DFT results

Cd2P2Se6 [R-3] | r2SCAN+D4 | atomic volume: 25 Å3/atom
magnesium antimonate (MgSb2O6) [P-31m] | r2SCAN meta-GGA | atomic volume: 12 Å3/atom [experimental value: MgSb2O6 (P42/mnm): volume 10.97 Å³/atom (diffraction)]
Ag2Te3 [P21212] | r2SCAN+rVV10 | atomic volume: 28 Å3/atom
Cr2YRb4F12 [I41md] | r2SCAN+U | atomic volume: 17 Å3/atom
PbTeCl4 [I4/m] | r2SCAN+rVV10 | atomic volume: 29 Å3/atom
CaMgAg6 [P4/mmm] | r2SCAN meta-GGA | atomic volume: 19 Å3/atom
CdCs2O2 [I4/mmm] | HSE06 hybrid DFT | atomic volume: 29 Å3/atom
SnCd2Y [P4/mmm] | r2SCAN meta-GGA | atomic volume: 24 Å3/atom